Simulation summary

DFT (r2SCAN) predicts that Sc5CN4 (I4/m) has a volume per atom of 11.7 Å^3/atom.
r2SCAN+rVV10 gives Tl2SnAs2S6 (P-3, no. 147) a formation energy from the elements of -0.40 eV/atom.
r2SCAN+rVV10 predicts that CaNTe (P21/c) has a modulus of rigidity of 15.0 GPa, an elastic modulus (E) of 37.4 GPa, a Poisson's ratio σ of 0.25, a density ρ of 3.40 g/cm3, a K of 22.1 GPa and an elastic anisotropy (universal index) of 2.5.
r2SCAN+U shifted to the HSE06 gap gives Pb3Fe2(PO4)4 (P21/c) a long-wavelength refractive index of 1.88, a high-frequency dielectric constant ε_∞ of 3.55, a 589 nm refractive index of 1.93, a Δn (long-wavelength limit) of 0.019, a Δn(589 nm) of 0.021 and an Abbe's number of 23.
rSCAN gives rock salt zirconium(IV) carbide (+1% uniaxial strain along [111]) a volume per atom of 13.1 Å^3/atom. Experimentally, unstrained ZrC (Fm-3m) has a volume of 12.98 Å³/atom (298 K, diffraction).
DFT (r2SCAN) gives La2PdAl3 (R-3m, no. 166) a number of 3p electrons per aluminum atom in filled states of 2.1 and a band center ε_3p − E_F of occupied Al states of -2.64 eV.
DFT (r2SCAN) gives BaPd2Sn2 (C2/m, no. 12) (remark: elastically unstable) a density ρ of 7.70 g/cm3.
r2SCAN+U gives CdMn2O4 (I41/amd) (at 600 K) a κ_L of 4.5 W m-1 K-1, a lattice thermal conductivity κ_pure of isotopically pure material of 4.5 W m-1 K-1, a κ_lat (grain size 100 nm) of 3.8 W m-1 K-1, a lattice thermal diffusivity α_L of 1.4 mm²/s, a volumetric specific heat at constant volume of 3.22 MJ/(m³ K) and an anharmonic phonon linewidth as a percentage of phonon frequency (weighted by heat capacity) of 4.2.
HSE06 + SOC predicts that n-type conduction in ordered Mg0.25Hg0.75Se (I-42m, no. 121) has a max. power factor/τ (T = 300 K) of 1.0 ×10¹⁰ W/(m K² s), a max. power factor/τ (T = 600 K) of 2.8 ×10¹⁰ W/(m K² s) and a max. power factor/τ (T = 900 K) of 5.2 ×10¹⁰ W/(m K² s).
r2SCAN+rVV10 with HSE06 band edges predicts that 1L-ZrSeS/1L-GaS (remark: this method failed a lab check: barrier for holes) has a valence band lineup (GaS measured from ZrSeS) of -0.568 eV.
r2SCAN+rVV10 predicts that glassy 26.5Ta2O5–42.6TiO2–20.6Nb2O5–10.3TeO2 (mol%) (remark: a learned potential made the glass) has a density ρ of 5.392 g/cm3, an elastic modulus (E) of 77.432 GPa, a mean cation coordination number of 5.484, a bond length (mean) of 1.953 angstrom and an E_form of -2.908 eV/atom.
DFT (r2SCAN) gives Pb2Zn3(PO4)2(TeO3)2 (P2_1/c, no. 14) a bulk modulus B_0 of 68 GPa.